## Mo1 N2 Ti1 [P-3m1]
LDA results
N(E) within ~0.2 eV of E$_{F}$: 0.270 states/eV per atom
average electron speed at the Fermi level: 3.666 10⁵ m/s

## C4 Na1 Y3 Zr2 [R-3m]
r2SCAN results
calculated band gap: 0.00 eV

## Al [Fm-3m], +1.6% biaxial strain in the (111) plane, other dimensions held
LDA results
N(E) within ~0.2 eV of E$_{F}$: 0.391 states/eV per atom
average electron speed at the Fermi level: 15.04 10⁵ m/s
Drude plasma energy ħω_p averaged over directions: 12.62 eV
in-plane Drude plasma frequency: 12.71 eV
intraband plasma energy for polarisation parallel to the c axis: 12.46 eV
orientationally averaged ρλ figure of merit: 4.915 10⁻¹⁶ Ω m²
measured: unstrained Al (Fm-3m): plasma energy 14.9 eV, plasma energy 14.76 eV (Drude parameter), plasma energy 15 eV, product of resistivity and mean free path 7.6 10⁻¹⁶ Ω m² (single crystal, by Fuchs' model, residual resistivity against thickness)

## Ti$_{2}$CH [P3m1]
r2SCAN results
remark: metallic, and in good metals electrons carry most of the heat
Debye average elastic wave velocity (v$_{m}$): 5.43 km/s
maximum sound velocity over all directions: 9.39 km/s
speed of the slowest acoustic mode in its slowest direction: 3.89 km/s
polycrystalline acoustic impedance: 37.5 MRayl
Cahill–Watson–Pohl κ$_{L}$,min at room temperature: 1.55 W m-1 K-1

## Ca1 Os2 Si2 [I4/mmm]
PBEsol results
intrinsic (phonon-limited) resistivity along the easy transport direction at room temperature: 15.12 μΩ cm
resistivity anisotropy ρ$_{max}$/ρ$_{min}$: 5.04
ρ$_{ph}$(77 K) from Ziman's resistivity formula: 3.17 μΩ cm
phonon-limited (1/ρ)(dρ/dT) at room temperature: 0.37 % per K
electron momentum relaxation time at room temperature (Drude model): 17.2 fs
plasma frequency (PBEsol): 3.71 eV

## K1 P2 Rh2 [I4/mmm]
PET-OMAD-S (machine-learned potential) results
mean atomic volume: 19.4 Å³/atom
measured: volume 19.59 Å³/atom (diffraction)

## F6 Na1 Rh1 Tl2 [Fm-3m]
vdW-DF-cx results
mean atomic volume: 15.3 Å³/atom
measured: volume 15.49 Å³/atom (diffraction)

## Au
PBEsol results
ρ$_{calc}$: 19.30 g/cc
mean nearest-neighbour distance: 2.883 Å
a-axis lattice constant: 4.077 Å
average of the 12 shortest interatomic distances from the Au site: 2.883 Å
measured: density 19.28 g/cm³ (fcc), a = 4.07 Å (fcc, 298 K)

## LiLa2SbO6 [P21/c]
G0W0 with spin-orbit coupling results
calculated band gap: 6.94 eV

## In1 Pd2 Y1 [Fm-3m]
PBEsol with the coupling to phonons results
Sommerfeld coefficient: 7.48 mJ/(mol K²)

## Ba1 Sb2 Sn2 [P-3m1]
PET-MAD-S 1.6 (machine-learned potential) results
remark: without LO-TO splitting
highest Γ-point phonon frequency: 134 cm⁻¹

## Cs1 La1 P4 Rh4 [P4/mmm]
r2SCAN results
max. atomic moment: 0.13 μB
saturation magnetization: 0.03 T
absolute spin polarisation at the Fermi level: 31 %
lowest energy among non-FM spin configurations, referenced to FM: 11 meV per magnetic atom

## Si with 35% Ge, doped with 10^20 cm⁻³ Ga, grown at 800 °C
VASP (PBEsol with hybrid band edges) results
common logarithm of the number of holes per cubic centimeter: 20.00
log₁₀(compensating charge density/cm⁻³): 15.44
supersaturation of the dopant: 0.0775 eV

## ordered W$_{0.5}$Mo$_{0.5}$O$_{3}$ [Pmm2], +3% uniaxial strain along [100], other dimensions held
HSE06@PBE results
calculated minimum direct band gap: 2.400 eV

## HgSe [P3221]
HSE06@PBE results
calculated minimum direct band gap: 1.780 eV
measured: HgSe (F-43m): band gap 0.0 eV (zero-gap material)

## Bi1 I1 O2 Pb1 [Cmcm]
optB86b-vdW results
formation energy: -1.21 eV/atom

## Br1 Cl2 Mn1 [C2/m]
r2SCAN+U+rVV10 results
calculated minimum direct band gap: 1.02 eV

## Sn3 Y1 [Pm-3m], on the lattice of YIn3
SevenNet-l3i5 (machine-learned potential) results
lowest zone-center optical phonon frequency (negative if imaginary): 57.56 cm⁻¹

## Co1 Mn1 Ni1 Pd1 [Pmmm]
PBE results
a-axis lattice constant: 3.676 Å
unit-cell parameter b: 3.714 Å
lattice parameter c: 3.722 Å

## Ir1 O2 [P4$_{2}$/mnm], -2.4% biaxial strain in the (001) plane
PBEsol results
phonon-limited in-plane resistivity ρ$_{ab}$ at room temperature: 6.349 μΩ cm
phonon resistivity ρ$_{ph}$ parallel to c at room temperature: 9.688 μΩ cm
total EPC strength λ: 0.152
300 K electron mean free path: 17.89 nm
measured: unstrained Ir1 O2 (rutile, P42/mnm): resistivity 28 μΩ cm (single crystal, in the basal plane, 300 K, resistivity), resistivity 49 μΩ cm (single crystal, along c, 300 K, resistivity)

## B2 TiRu, at 3 GPa
PBE results
N(E) within ~0.2 eV of E$_{F}$: 0.258 states/eV per atom
average electron speed at the Fermi level: 7.159 10⁵ m/s
Drude plasma energy ħω_p averaged over directions: 4.840 eV
orientationally averaged ρλ figure of merit: 14.95 10⁻¹⁶ Ω m²

## TcOCl$_{2}$·2H$_{2}$O [I222]
r2SCAN+rVV10 results
remark: the magnetic order is undecided
total magnetic moment per atom: 0.02 μB per atom

## Na2PdC2 [Immm]
r2SCAN results
ρ$_{calc}$: 3.16 g/cc
formation energy ΔE$_{cp}$ relative to the most competing phases: 87 meV per atom
cohesive energy per atom: 4.26 eV/atom

## TiSi [Cmmm], (100) surface, 5.5 Å film
PET-OMat-S (machine-learned potential) results
specific surface energy: 1.56 J m-2